DFT results

Q: What does HSE06+D3 give for Mo$_3$Po$_2$S$_4$ in Cmcm?
A: The computed smallest valence-to-conduction band separation at the same k-point is 1.64 eV, the computed SOC-corrected band gap is 0.91 eV, the crystal density is 7.87 g/cm3 and the E$_{compound}$ − E$_{competing}$ phases is 6 meV/atom.

Task: estimate the hybrid DFT (HSE06) result for LiCu$_3$H$_4$ (lithium copper hydride) in I-42m.
Answer: computed smallest valence-to-conduction band separation at the same k-point 2.27 eV, crystal density 5.07 g/cm3 and E$_{compound}$ − E$_{competing}$ phases 34 meV/atom

Q: What does hybrid DFT (HSE06) give for K$_2$Ni$_2$ZrS$_4$ (potassium nickel zirconium sulfide) in P-1?
A: The computed smallest valence-to-conduction band separation at the same k-point is 0.71 eV.

Task: estimate the hybrid DFT (HSE06) result for K$_3$PaSn$_2$Te$_6$ (potassium protactinium tin telluride) in C2/m.
Answer: computed smallest valence-to-conduction band separation at the same k-point 1.63 eV, computed SOC-corrected band gap 1.42 eV and computed direct band gap with SOC 1.47 eV

Q: What does hybrid DFT (HSE06) give for KNa3Zn2Ge2 in Pm?
A: The computed smallest valence-to-conduction band separation at the same k-point is 0.62 eV, the computed SOC-corrected band gap is 0.18 eV and the computed direct band gap with SOC is 0.62 eV.

Task: estimate the rev-vdW-DF2 result for NO$_2$ in P2$_1$.
Answer: computed smallest valence-to-conduction band separation at the same k-point 1.66 eV

Task: estimate the hybrid DFT (HSE06) result for Tm$_2$O$_2$(CN$_2$) in P-3m1 (remark: 4f levels left out).
Answer: computed smallest valence-to-conduction band separation at the same k-point 5.27 eV

Q: What does hybrid DFT (HSE06) give for Tm5Ru2O12 in C2/m (remark: 4f levels left out)?
A: The computed smallest valence-to-conduction band separation at the same k-point is 2.35 eV.

Task: estimate the hybrid DFT (HSE06) result for TeO$_3$ in Pnma.
Answer: computed smallest valence-to-conduction band separation at the same k-point 2.88 eV, computed SOC-corrected band gap 2.87 eV and computed direct band gap with SOC 2.88 eV
As measured, TeO3 (VF3-type rhombohedral (phase I, beta-TeO3), R-3c) has a band gap of 3.25 eV (powder).

Task: estimate the hybrid DFT (HSE06) result for KSbSeS in C2.
Answer: computed smallest valence-to-conduction band separation at the same k-point 2.00 eV, computed SOC-corrected band gap 1.87 eV and computed direct band gap with SOC 1.90 eV

Q: What does hybrid DFT (HSE06) give for FrAsTeO6 in P312?
A: The computed smallest valence-to-conduction band separation at the same k-point is 4.99 eV, the computed SOC-corrected band gap is 4.50 eV and the computed direct band gap with SOC is 4.84 eV.

Q: What does hybrid DFT (HSE06) give for C$_2$H$_9$GaN$_2$ in Cc?
A: The computed smallest valence-to-conduction band separation at the same k-point is 5.31 eV and the computed SOC-corrected band gap is 5.29 eV.

Q: What does HSE06+D3 give for ordered Hg$_{0.5}$Cd$_{0.5}$Te in Pna2$_1$?
A: The computed smallest valence-to-conduction band separation at the same k-point is 0.90 eV, the computed SOC-corrected band gap is 0.60 eV, the crystal density is 7.04 g/cm3 and the E$_{compound}$ − E$_{competing}$ phases is 11 meV/atom.

Q: What does hybrid DFT (HSE06) give for Sr$_4$P$_2$O in P2$_1$/m?
A: The computed smallest valence-to-conduction band separation at the same k-point is 1.03 eV and the computed SOC-corrected band gap is 1.03 eV.

Task: estimate the r2SCAN+U+rVV10 result for KTl$_2$MnBr$_6$ (potassium thallium manganese bromide) in P-1.
Answer: computed smallest valence-to-conduction band separation at the same k-point 0.38 eV and computed SOC-corrected band gap 0.30 eV

Q: What does hybrid DFT (HSE06) give for CH$_5$O$_3$P in P2$_1$/c?
A: The computed smallest valence-to-conduction band separation at the same k-point is 8.12 eV and the computed SOC-corrected band gap is 8.12 eV.